Calculated properties

With PBEsol, we obtain for scheelite-type BaWO4 (space group I41/a) a Hill shear modulus of 25.09 GPa, an isotropic Young's modulus in the Voigt–Reuss–Hill (VRH) scheme of 66.47 GPa, an elastic tensor component C11 of 98.06 GPa, an elastic tensor component C12 of 59.62 GPa and an elastic tensor component C13 of 44.00 GPa.
Calculations on the sodium lithium lead fluoride NaLiPb2F6 (space group R3) with r2SCAN yield a D_calc of 6.59 g/cc, an energy above the lowest-energy combination of other phases of 31 meV per atom and an energy of cohesion of 4.08 eV atom⁻¹.
With r2SCAN, we obtain for HgCdP4N8 (space group C2) a bulk modulus of 161 GPa.
Calculations on alpha-Ti (biaxial ε_∥ = -1.6%, (0001) plane) with MEAM (force field) yield a strain energy of 5.691 meV per atom and a ⟨σ_∥⟩ (tension positive) of -3.343 GPa.
Calculations on Cs2CaThO4 (space group Pnnm) with DD-RSH-CAM with spin-orbit coupling yield a theoretical E_g^dir − E_g (DD-RSH-CAM) of 0.07 eV.
Calculations on the cesium rubidium fluoride CsRbF2 (space group P4/mmm) with PBE yield an average volume per atom of 26.9 Å^3/atom.
Calculations on Ca4Te3S (space group Pm-3m) with PBEsol yield a D_calc of 4.082 g/cc, an average nearest-neighbor distance of 3.081 Å, a cell length a of 6.162 Å, an average distance from S to its 6 nearest neighbors of 3.081 Å and an average distance from Te to its 6 nearest neighbors of 3.081 Å.
Calculations on Cs2ClF (space group P4/mmm) with PET-OMAD-S (machine-learned potential) (remark: doubtful: the cell and its end members may not have kept one structure) yield a mixing energy relative to CsF and CsCl in the Fm-3m structure of 89.78 meV per atom.
Experiment gives Co3O4 (normal spinel, Fd-3m) an ordered moment of 3.02 μB (for Co). Calculations on Co3O4 (space group Cmmm) with r2SCAN yield a maximum on-site magnetic moment of 2.34 μ_B and a saturation magnetization of 0.00 T.
With PBEsol, harmonic, we obtain for the samarium ruthenium germanide SmRuGe (space group Pnma) an ω_max (PBEsol phonons) of 236 cm⁻¹, a most negative phonon frequency (PBEsol, 0 if no imaginary modes) of 0 cm⁻¹, a lowest Γ-point optical phonon frequency (PBEsol, negative if imaginary) of 93 cm⁻¹, a mean vibration frequency ⟨ω⟩ of germanium atoms with the PBEsol functional of 178 cm⁻¹, a DFT-PBEsol per-axis ⟨u²⟩^(1/2) of Ge at T = 298 K of 0.075 Å and a DFT-PBEsol per-axis ⟨u²⟩^(1/2) of Ge at T = 0 K of 0.0389 Å.
As measured, CdSnF6 (R-3) has a = 5.37, c = 14.47 Å (diffraction). Calculations on the cadmium tin fluoride CdSnF6 (space group R-3) with PBEsol yield a cell length a of 5.371 Å, a unit cell dimension c of 14.75 Å, a D_calc of 4.666 g/cc and an average nearest-neighbor distance of 2.013 Å.
With PET-OMat-S (machine-learned potential), we obtain for the zirconium niobium nitride Zr3NbN4 (space group Cmmm) a formation energy from the elements of -1.60 eV atom⁻¹.
With PET-OMAD, quasi-harmonic to first order (on a structure that the potential relaxed and DFT didn't), we obtain for the yttrium germanide YGe3 (space group Cmcm) a MLIP-predicted CLTE at T = 300 K, averaged over the three axes of 17.6 ×10⁻⁶ K⁻¹, a mean Grüneisen constant at 300 K using a machine-learned force field of 2.07, a linear thermal expansion coefficient along the a axis at 300 K from a machine-learning potential of 24.4 ×10⁻⁶ K⁻¹, a linear thermal expansion coefficient along the b axis at 300 K from a machine-learned potential of 7.9 ×10⁻⁶ K⁻¹ and a linear thermal expansion coefficient α_c at 300 K calculated with a machine learning interatomic potential of 20.5 ×10⁻⁶ K⁻¹.
In the lab, LaAuGe (P63mc) at ambient pressure shows a = 4.462, c = 8.161 Å (diffraction). Calculations on the lanthanum gold germanide LaAuGe (space group P63mc) (under an applied pressure of 2 GPa) with r2SCAN yield a cell length a of 4.471 Å, a unit cell dimension c of 8.098 Å, a D_calc of 9.679 g/cc, an average nearest-neighbor distance of 2.787 Å, a d_min(Ge–first shell) of 2.597 Å and a d_max from Ge to its first coordination shell of 2.597 Å.
With r2SCAN, we obtain for the yttrium nickel nitride Y2NiN2 (space group I4/mmm) a D_calc of 6.16 g/cc, an energy above the lowest-energy combination of other phases of 92 meV per atom, an energy of cohesion of 5.97 eV atom⁻¹ and a DOS at E_F of 0.13 per eV per atom.
With r2SCAN, we obtain for the Ta-Ni compound Ta2Ni3 (space group P4/mmm) a formation energy from the elements of -0.28 eV atom⁻¹.
Calculations on the Cs-Au-Sn compound Cs5AuSn4 (space group P-1) with r2SCAN yield a D_calc of 4.42 g/cc, an energy above the lowest-energy combination of other phases of 31 meV per atom and an energy of cohesion of 2.36 eV atom⁻¹.
With r2SCAN, we obtain for the U-Ni-Ga compound UNiGa5 (space group P4/mmm) a maximum on-site magnetic moment of 2.15 μ_B, a saturation magnetization of 0.00 T, a spin polarization ratio at the Fermi energy (absolute value) of 0.0 % and an energy by which FM order is favored over the best competing order of -117 meV per magnetic atom.
Calculations on the mercury antimonide HgSb4 (space group P21/c) with PBE yield a minimum optical phonon frequency ω_min at the Γ point (imaginary modes negative) of 18.49 cm⁻¹.
Calculations on the potassium holmium sulfide KHoS2 (space group P63/mmc) (temperature: 300, carriers: holes, doping: 19) with AMSET in r2SCAN with spin-orbit coupling yield an AMSET hole drift mobility at T = 300 K of 14 cm²/(V s) and a Seebeck coefficient calculated with AMSET at 300 K and a hole concentration of 10¹⁹ cm⁻³ of 332 μV/K.
With r2SCAN, we obtain for the rubidium silver palladium oxide Rb3AgPdO4 (space group C2/m) a net spin moment of 0.00 Bohr magnetons per atom.
With r2SCAN, we obtain for AlB2-type TaB2 (space group P6/mmm) (+3.6% shear, axes [1-100] and [0001]) (remark: without LO-TO splitting) a highest Γ-point phonon frequency of 808 cm⁻¹.
With PET-OMAD-S (machine-learned potential), we obtain for a sheet of rhombohedral graphite (C) (space group R-3m) (3 layers) (remark: doubtful: it includes the strain energy of another functional's geometry) a cleavage energy of -0.04 J/m².
Calculations on the zirconium chromium boride ZrCrB4 (space group Cmmm) with r2SCAN yield a net spin moment of 0.00 Bohr magnetons per atom.